r2SCAN+rVV10 predicts that PdSiTe3 [C2/m, #12] has an atomic volume of 30 Å³/atom.
r2SCAN predicts that a (10-1)-oriented PtSc3Ge3 surface [C2/m, #12] has a work function of 3.5 eV.
PBEsol gives Ca4TeSF4 [C2/m] a CBM effective mass of 0.59 m₀.
HSE06 gives holes in A-type Pr2O3 [P-3m1] a thermopower at 300 K for a doping level of 1e+18 cm⁻³ of 646 μV/K, a thermopower at 300 K for a doping level of 1e+19 cm⁻³ of 451 μV/K, a thermopower at 300 K for a doping level of 1e+20 cm⁻³ of 278 μV/K and a thermopower at 300 K for a doping level of 1e+21 cm⁻³ of 161 μV/K.
In the lab, Cu2CsF5 (P21/c) shows a volume of 15.53 Å³/atom (293 K, diffraction). r2SCAN gives Cu2CsF5 [P2_1/c, #14] an atomic volume of 15 Å³/atom.
r2SCAN+rVV10 gives Fd-3m ZnGa2O4(111) on P63mc InN(10-10), fit 2 a work of separation per unit area of 2.29 J m⁻², a shortest interfacial contact distance of 1.81 Å and an interface dipole of -1.34 eV.
r2SCAN predicts that Zr5Y [Amm2, #38] has an atomic volume of 25 Å³/atom.
r2SCAN predicts that Zr2MnSrN4 [Cmcm, #63] has a plasma frequency ω_p of 1.37 eV, a Fermi velocity v_F (rms) of 2.46 ×10⁵ m/s, a product of electrical resistivity ρ and carrier mean free path λ of 71.9 ×10⁻¹⁶ Ω m², a smallest principal plasma frequency of 0.98 eV, a max. plasma freq. of 1.81 eV and a resistivity–mean free path product along the best axis of 46.2 ×10⁻¹⁶ Ω m².
r2SCAN gives TiMn4Mo5 [P4/mmm] (remark: doubtful) a bulk elastic modulus of 153 GPa.
r2SCAN predicts that CoCr3Ta2 [R-3m, #166] has an interband ε_2 at 3 eV of 21 and an interband ε_2 at 5 eV of 11.
r2SCAN and r2SCAN+rVV10 gives ZrBa6S8 [Fm-3m, #225] a high-frequency dielectric constant of 4.45, a vibrational part of the static dielectric constant of 8.12, a n of 2.11, a n_max − n_min of 0.000, a reflectivity below the band gap of 0.127 and an electronic polarizability volume of 62.6 Å³ per formula unit.
r2SCAN+U predicts that delafossite CuEuO2 has a Fermi-level DOS projected onto Eu 5d orbitals (per eV per Eu atom) of 0.002, a Fermi-level DOS projected onto Eu 4f orbitals (per eV per Eu atom) of 0.37, a Fermi-level DOS projected onto Cu 3d orbitals (per eV per Cu atom) of 0.024 and a Fermi-level DOS projected onto O 2p orbitals (per eV per O atom) of 0.043.
r2SCAN predicts that AuCsF4 [Immm, #71] has a hole mass along the b-axis of 1.8 m₀ and a m*_h,a of 2.1 m₀.
r2SCAN predicts that a (107)-oriented Ta2ZrB4 surface [Immm, #71] has a work function of 4.5 eV.
r2SCAN predicts that Mg2ZnAs2 [P3m1] has a formation energy of -0.6 eV atom⁻¹.
r2SCAN gives PtRhY2 [P4/mmm, #123] an Y 4d electron count per atom (filled states) of 2.0, a normalized first moment of the occupied Y 4d projected density of states about E_F of -2.84 eV, a Rh 4d electron count per atom (filled states) of 8.4, a normalized first moment of the occupied Rh 4d projected density of states about E_F of -2.41 eV, a Pt 5d electron count per atom (filled states) of 9.0 and a normalized first moment of the occupied Pt 5d projected density of states about E_F of -3.67 eV.
r2SCAN predicts that Heusler InNi2Mg [Fm-3m, #225] has an electron–phonon coupling constant λ of 0.24, a relative contribution of the three lowest phonon branches to λ of 53 %, a superconducting transition temperature of 0.00 K, an anisotropic T_c of 0.00 K, a renormalized Sommerfeld coefficient γ_0(1 + λ_ep) of 6.5 mJ/(K² mol of formula units) and a DOS at E_F summed over both spin channels of 0.55 per eV per atom.
HSE06 predicts that TiAt2Br [Amm2, #38] has a calculated minimum direct energy gap of 1.50 eV, a calculated E_g (with SOC) of 1.21 eV and a calculated minimum vertical band gap in the presence of SOC of 1.43 eV.
r2SCAN gives Ga6PdMg [C2/m, #12] a width of the hyperbolic frequency range of 0.00 eV and an average imaginary part of the interband relative permittivity (800–2500 nm) of 73.
PET-OMat-S (machine-learned potential) gives MgSe2 [R-3m, #166] (+2.4% biaxial strain in the (0001) plane) a lowest zone-center optical phonon frequency (negative if imaginary) of 79.20 1/cm.
r2SCAN predicts that Ga2PtPdSr [P4/nmm, #129] has an interband ε_2 at 0.5 eV of 86, an interband ε_2 at 0.75 eV of 58, an interband ε_2 at 1 eV of 38, an interband ε_2 at 1.25 eV of 24, an interband ε_2 at 1.5 eV of 18 and an interband ε_2 at 2 eV of 13.
r2SCAN+rVV10 and r2SCAN predicts that Mg2TeSe [Cm, #8] has a 11 component of the elastic stiffness tensor in Voigt notation of 72.0 GPa, a 12 component of the elastic stiffness tensor in Voigt notation of 27.8 GPa, a 13 component of the elastic stiffness tensor in Voigt notation of 32.6 GPa, a 22 component of the elastic stiffness tensor in Voigt notation of 69.8 GPa, a 23 component of the elastic stiffness tensor in Voigt notation of 36.4 GPa and a 33 component of the elastic stiffness tensor in Voigt notation of 63.0 GPa.
derived from displacements and Berry phases for the dielectric response (r2SCAN+U) gives triclinic V2NiO6 a lowest polar phonon frequency of 140 1/cm.
PBEsol gives a (001)-oriented Fe4Mn surface [Fmmm, #69] (9.9 Å film) a net spin moment of 1.9 Bohr magnetons per atom.